monoclinic cobalt(II) fluoride (C2/m, No. 12) was studied in r²SCAN+U, where its net spin moment equals 0.0 μ_B/atom.
rhombohedral Fe3VO6 (R-3, No. 148) was studied in PBE+U, where its formation energy from the elements equals -1.9 eV per atom.
cubic LiRaF3 (Pm-3m, No. 221) was studied in DD-r²SCANH with spin-orbit coupling, where its calculated band gap Eg equals 11.5 eV.
L12 ScPt3 was studied in r2SCAN, where its lowest Γ-point phonon frequency excluding acoustic modes (imaginary reported as negative) equals 121.1 cm⁻¹, its total EPC strength λ equals 0.334 and its electronic mean free path ℓ at room temperature equals 8.669 nm.
Within GW (G0W0 from r²SCAN), AgLaOTe (P4/nmm) (start: r²SCAN) is found to have a calculated band gap Eg of 2.6 eV.
Within HSE06, gamma-CsPbI3 (Pnma) is found to have a calculated smallest direct gap of 2.32 eV.
rhombohedral silver aluminate (R-3m, No. 166) was studied in mBJ, where its calculated band gap Eg equals 2.5 eV. Measurements on AgAlO2 (R-3m) find a band gap of 3.2 eV (3-layer polytype, powder, diffuse reflectance).
hexagonal Ca3Ga2Si4 (P-62m, No. 189) was studied in r2SCAN, where its α_sol (flat surface) equals 48 %, its Q_LSP (−ε′/ε″) at 633 nm equals 0.00, its spectral reflectance at 633 nm equals 30 %, its luminous transmittance in daylight (10 nm film) equals 58 %, its difference in %R between polarizations (λ = 633 nm) equals 23 points and its ωp,mid/ωp,max (principal values) equals 1.
Within r2SCAN, tetragonal Mn4OF6 (P4_2/nmc, No. 137) is found to have a density ρ of 4.44 g/cm³, a decomposition energy ΔEd (compound minus competing phases) of 11 meV per atom and a cohesive energy of 4.61 eV per atom.
Within PBE, tetragonal RuRhAl2 (P4/mmm, No. 123) is found to have a lowest Γ-point phonon frequency excluding acoustic modes (imaginary reported as negative) of 148.1 cm⁻¹.
tetragonal LiNiPd2 (I4/mmm, No. 139) was studied in r2SCAN, where its formation energy from the elements equals -0.2 eV per atom.
Within r2SCAN, tetragonal lithium ytterbium oxide (I4_1/amd, No. 141) is found to have a mean atomic volume of 12 Å³/atom.